Computed values

* CrPd5Cu4 intermetallic (space group P4/mmm): DFT-r2SCAN plasma frequency 2.97 eV, rms Fermi velocity 3.37 ×10⁵ m/s, resistivity times mean free path 22.3 ×10⁻¹⁶ Ω m², lowest plasma frequency 2.88 eV, highest plasma frequency 3.14 eV, resistivity times mean free path along best axis 22.0 ×10⁻¹⁶ Ω m²
* aluminum niobate (AlNbO4) (space group I-4m2): PET-OMat-S+D3(BJ) (machine-learned potential) lowest optical phonon at the zone centre (negative if imaginary) 167.7 cm⁻¹, mean lattice thermal conductivity at 300 K 12.02 W/(m K), lattice thermal conductivity across the c axis at 300 K 14.05 W/(m K), lattice thermal conductivity along the c axis at 300 K 7.942 W/(m K), mean lattice thermal conductivity at 300 K with a single isotope of each element 12.02 W/(m K) [observed: AlNbO4 (C2/m): thermal conductivity = 2 W/(m K) (polycrystal, 90.6% dense, 298 K, laser flash with DSC heat capacity)]
* Sc6NiGa5 intermetallic (space group Cmmm): DFT-r2SCAN field gradient Vzz (Ni) 2.65 ×10²¹ V/m², field gradient's asymmetry (Ni) 0.39, quadrupole coupling size (Ni) 10.4 MHz, highest NQR line (Ni) 5.32 MHz
* Cl8NSc5 (space group C2/m): DFT-r2SCAN plasma frequency 1.88 eV, rms Fermi velocity 3.42 ×10⁵ m/s, resistivity times mean free path 52.3 ×10⁻¹⁶ Ω m², lowest plasma frequency 0.22 eV, highest plasma frequency 3.24 eV, resistivity times mean free path along best axis 18.1 ×10⁻¹⁶ Ω m²